DFT results

Formula, Space group, Case, Method, Remark, Result
orthorhombic BaSrHfS4 (barium strontium hafnium sulfide), "Cmmm, no. 65", +1% (001) biaxial strain, BLYP, doubtful, electron effective mass 0.26 m_0
tetragonal La-Mg-In compound La3MgIn2, "P4/mmm, no. 123", -, r²SCAN, -, ρλ figure of merit along the worst transport axis 30.8 ×10⁻¹⁶ Ω m²; charge-current spin polarization Pj -6 %
monoclinic Ge3Si4C3, "Cm, no. 8", "neutral Si vacancy (next to 2 C), 30-atom host supercell", GGA-PBEsol, doubtful: a label or description may not fit the structure that was computed, "near-Fermi-level density of states (DOS, window half-width ≈ 0.4 eV) 0.159 states/eV per atom"
hexagonal YPtP (yttrium platinum phosphide), "P63/mmc, no. 194", -, r²SCAN, -, ρλ figure of merit along the worst transport axis 24.4 ×10⁻¹⁶ Ω m²
ErYNCl3, C2/m, -, r2SCAN+rVV10, -, formation energy from the elements -2.54 eV per atom
trigonal InGeTe3, "P-31m, no. 162", -, "strained cells' levels (r2SCAN, without spin-orbit coupling)", -, DP constant for holes 2.0 eV
monoclinic La-Ni-Ir compound LaNiIr, "C2/m, no. 12", -, r²SCAN, -, nearest-neighbour bond length d(Ni–Ir) 2.50 Å; nearest-neighbour bond length d(La–Ni) 2.62 Å
monoclinic CsRbKH3 (cesium rubidium potassium hydride), "P21/m, no. 11", -, r2SCAN+rVV10, -, energy above the convex hull 21 meV per atom; E_coh 1.86 eV per atom; density ρ 2.71 g/cm^3
rhombohedral CoSc7Br12 (cobalt scandium bromide), "R-3, no. 148", -, r2SCAN+rVV10, -, bandgap pressure coefficient αP -66.2 meV/GPa; computed bandgap volume deformation potential αV 1.96 eV; computed change in the smallest direct energy gap per unit volumetric strain 1.89 eV; modulus of hydrostatic compression 29.5 GPa
cubic Sc32IrSb31 (scandium iridium antimonide), "Im-3m, no. 229", pH: 7, "a Pourbaix diagram (r2SCAN, with tabulated energies of ions and oxides)", -, "aqueous decomposition free energy ΔG_pbx at 1.23 V and pH 7 6.53 eV per atom; dissolved plus gaseous atom fraction on an O- and H-free basis (pH = 7, E = 1.23 V) 0.00 %; Pilling–Bedworth ratio for the O-containing solids formed at pH 7 and 1.23 V 1.5"
perovskite holmium scandate, -, p-type carriers, HSE06, -, maximum S²σ/τ at 300 K for abs(S) ≥ 100 μV/K 8.1 ×10¹⁰ W/(m K² s)
rhombohedral Ba2BN2Br, "R-3m, no. 166", -, r2SCAN+rVV10, -, m*_DOS (electrons) 0.41 m_0; Nc at 300 K 6.5e+18 per cm³; energy separation to the next conduction band 1.28 eV; mh 4.9 m_0; valence band DOS mass 11 m_0; VB effective density of states at 300 K 9.4e+20 per cm³
tetragonal HfPt7Ge2 (hafnium platinum germanide), "I4/mmm, no. 139", -, r²SCAN, -, imaginary part of the interband dielectric function at 0.5 eV 28; imaginary part of the interband dielectric function at 0.75 eV 26; imaginary part of the interband dielectric function at 1 eV 23; imaginary part of the interband dielectric function at 1.25 eV 19; imaginary part of the interband dielectric function at 1.5 eV 23; imaginary part of the interband dielectric function at 2 eV 32
alpha-tellurium dioxide, "P41212, no. 92", N atom occupying an O lattice site, r2SCAN with HSE06 band edges, -, transition level ε(3+/2+) measured from the VBM 1.05 eV; transition level ε(3+/2+) measured down from the CBM 3.11 eV
monoclinic Hg2PBrCl, "C2/m, no. 12", Se atom occupying a Cl lattice site, HSE06, -, transition level ε(3+/+) measured from the VBM 0.39 eV; transition level ε(3+/+) measured down from the CBM 1.74 eV; transition level ε(+/-) measured from the VBM 0.93 eV; transition level ε(+/-) measured down from the CBM 1.20 eV
tetragonal Ge4SSeTe2, "I-42m, no. 121", -, GGA-PBEsol, -, formation energy from the elements 0.14 eV per atom
orthorhombic Y6AlS4 (yttrium aluminum sulfide), "Cmcm, no. 63", -, r²SCAN, -, formation energy from the elements -1.77 eV per atom
monoclinic La6P3TeSe2, "C2/m, no. 12", -, r2SCAN+rVV10, -, real relative permittivity (n² − k²) at 633 nm 5.1; imaginary permittivity ε″ at 633 nm 1.1
fcc Ag(111) deposited on cubic ScAl3(111), -, -, r2SCAN+rVV10, -, W_sep 2.44 J m-2; d_min (film–substrate) 2.74 Å; junction contact potential 0.11 eV
monoclinic Mg4Mo2O9 (magnesium molybdenum oxide), "C2/c, no. 15", -, r2SCAN+U, -, conduction-band effective mass at 13° from the a axis 10 m_0; me*[010] 14 m_0; electron effective mass at 13° from the normal to the ab plane 23 m_0
monoclinic Cs2NdSmSe4 (cesium neodymium samarium selenide), "P2/m, no. 10", -, HSE06, 4f levels left out, computed lowest direct bandgap 2.55 eV
cubic ordered Cd0.25Zn0.75Te, "P-43m, no. 215", -, r2SCAN+rVV10, -, η of the EFG at Te 0.00
InTe, Immm, -, r²SCAN, -, max. Γ phonon freq. (computed cell) 157.8 1/cm
tetragonal Zr2Pd2InSb (zirconium palladium indium antimonide), "I-42d, no. 122", p-type carriers, HSE06 + SOC, -, S at carrier concentration 1e+18 cm⁻³ and T = 300 K 583 μV/K; S at carrier concentration 1e+19 cm⁻³ and T = 300 K 386 μV/K; S at carrier concentration 1e+20 cm⁻³ and T = 300 K 200 μV/K; S at carrier concentration 1e+21 cm⁻³ and T = 300 K 76 μV/K
K2AgIn3Se6, C2/c, on the r2SCAN+rVV10 structure, r2SCANh, -, computed band gap 2.17 eV
melt-quenched amorphous 86GeO2–14TiO2 (mol%), -, -, r2SCAN+rVV10, a learned potential made the glass, "constant-volume specific heat (harmonic approximation, 500 K) 0.633 kJ/(kg K); constant-volume specific heat (harmonic approximation, 600 K) 0.661 kJ/(kg K)"
ZnGa2S2TeSe, P1, +1.6% uniaxial strain along [001], RS-DDH, -, strong-absorption edge at α = 10 × 10⁴ cm⁻¹ 3.142 eV; reflectivity at 589 nm 22.35 %; real refractive index (589 nm) 2.793; k (589 nm) 0.000; real refractive index (193 nm) 2.460; k (193 nm) 2.107
tetragonal dysprosium chromate (DyCrO4), "I4122, no. 98", -, r2SCAN+U and HSE06, signs depend on the cell's orientation, piezoelectric strain tensor component d14 -2.7 pC/N
Ti2Ge, P63/mmc, -, r²SCAN, -, formation energy from the elements -0.61 eV per atom
monoclinic La-Y-Au-Pb compound La3YAu4Pb4, "C2/m, no. 12", same cell size and shape as La3YAu4Ge4, HSE06, -, computed band gap 0.00 eV
Rb2SnF8, C2/m, -, r²SCAN, -, principal component of the electric field gradient at the rubidium site -3.38 ×10²¹ V/m²; η of the EFG at Rb 0.63; Rb NQCC (absolute value) 10.9 MHz; highest-frequency Rb NQR line 5.81 MHz; principal component of the electric field gradient at the tin site 3.17 ×10²¹ V/m²; η of the EFG at Sn 0.23
Ca3Th2UN6, C2/m, -, r²SCAN, -, N(EF) including spin-orbit coupling 0.36 per eV per atom